Simulation summary

AlIn₂P₂Sb in P3m1, on the lattice of In2GaP2Sb; r²SCAN; mean density of states in a window of roughly ±0.2 eV centred on EF: 0.025 states/eV per atom
Co3AsP in Pnma; r2SCAN+rVV10; maximum local magnetic moment: 1.26 μB; saturation magnetisation μ_0M_s: 0.00 T; magnitude of the spin polarisation P at the Fermi energy: 0.00 %; min(E_non-FM) − EFM: -18 meV per magnetic atom
Sr2Pd4PtSn3 in P-4m2; r²SCAN; Pd–Sn nearest-neighbor distance: 2.62 Å; Pd–Pt nearest-neighbor distance: 2.72 Å; Sr–Pd nearest-neighbor distance: 3.33 Å
UNaCs₂Br₆ in Fm3̄m; r2SCAN+U; ΔEf: -1.94 eV/atom
Rh₃La₄ in I4̄3d; r²SCAN; 5d-projected electron count per La site in the occupied bands: 2.1; occupied La 5d band centre relative to EF: -2.09 eV; 4f-projected electron count per La site in the occupied bands: 0.2; occupied La 4f band centre relative to EF: -1.94 eV; 4d-projected electron count per Rh site in the occupied bands: 8.4; occupied Rh 4d band centre relative to EF: -2.32 eV
C13H11Cl2NO4 in P-1; r2SCAN+rVV10; hole effective mass at 8° from the a* axis: 8.5 mₑ; hole mass mh at 7° off the b-axis: 22 mₑ
NiKAsCl₆ in P312; r2SCAN+U+rVV10; atomic volume: 26.4 Å^3/atom
NbP in I4₁md; r²SCAN; Nb root mean square displacement (1D RMSD) at 0 K: 0.031 Å; P root mean square displacement (1D RMSD) at 0 K: 0.042 Å
PtC₁₀N₂H₈Br₂Cl₂ in P1̄; r2SCAN+rVV10; hole mass along the a-axis: 1.6 mₑ; mh* (⊥ ac plane): 30 mₑ; out-of-plane hole effective mass (⊥ ab): 48 mₑ
HfCaS₃ in Pnma, aluminum-for-hafnium substitution (Al_Hf), in the growth that favours it most; r2SCAN with HSE06 band edges (remark: further charges may be stable); defect formation energy with EF halfway between the VBM and CBM: 0.71 eV
HfLa₂N₂S₂ in I4/mmm, p-type transport; HSE06 + SOC; maximum power factor divided by relaxation time at 300 K: 6.0 ×10¹⁰ W/(m K² s); maximum power factor divided by relaxation time at 600 K: 13 ×10¹⁰ W/(m K² s); maximum power factor divided by relaxation time at 900 K: 23 ×10¹⁰ W/(m K² s)
TaTiO₄ in P2₁/c; r²SCAN; highest spin moment of any atom: 0.793 μB
TaW2B6 in R-3m; GGA-PBEsol; lowest ω_opt(Γ) (< 0 if imaginary): 109.4 cm-1
Tl₂PdBr₄Cl₂ in I4/mmm; HSE; ΔEf: -0.71 eV/atom
BaBi2O4 in C2/m, (201) surface, ending in Bi over O, from the bulk band edges; HSE; surface electron affinity: 1.30 eV
Sn₃InCa₂ in Cmmm; r²SCAN; magnitude of CQ(In): 184 MHz; In NQR frequency ν_NQR (highest line): 30.7 MHz
PdRh₂Mg₃ in P4/mmm; r²SCAN; ε1 at 633 nm: -8.4; optical dielectric constant (imaginary part, 633 nm): 16
HfRb₂Br₂Cl₄ in I4/mmm; r2SCAN+rVV10; theoretical lowest direct bandgap including spin-orbit interaction: 3.77 eV
Cs₅S₂I in I4/mcm; r2SCAN+rVV10; energy above the convex hull: 25 meV per atom; atomisation energy per atom: 2.82 eV/atom; density ρ: 4.11 g/cm³; SOC-corrected formation energy: -1.382 eV/atom
ZnAuAgTi in F4̄3m; r²SCAN; 3d-projected electron count per Ti site in the occupied bands: 3.1; occupied Ti 3d band centre relative to EF: -1.80 eV; 4d-projected electron count per Ag site in the occupied bands: 9.8; occupied Ag 4d band centre relative to EF: -5.40 eV; 5d-projected electron count per Au site in the occupied bands: 9.6; occupied Au 5d band centre relative to EF: -5.26 eV
IrSr₂O₄ in Cmce; r²SCAN; atomic volume: 13.9 Å^3/atom; vs lab value: IrSr2O4 (I41/acd): volume 13.89 Å³/atom (diffraction)
Ta₂CdBa₃O₉ in P3̄m1, barium monovacancy (V_Ba), site 2d at 1/3 2/3 0.34; r2SCAN with HSE06 band edges (remark: further charges may be stable); no. of unpaired e⁻ (charge +2): 0.00; no. of unpaired e⁻ (charge -1): 1; no. of unpaired e⁻ (charge -2): 0.00
AlPd₂Pt in P4/mmm; rMS-RPBEl; mean density of states in a window of roughly ±0.2 eV centred on EF: 0.774 states/eV per atom; mean Fermi velocity ⟨vF⟩: 3.686 10⁵ m/s
Sr2GeO4 in P21/c, interstitial Sr, in the growth that favours it most; r2SCAN with HSE06 band edges (remark: further charges may be stable); E_form at the VBM (q = +2): -3.00 eV; E_form at the VBM (q = +1): 1.66 eV; E_form at the VBM (q = 0): 4.95 eV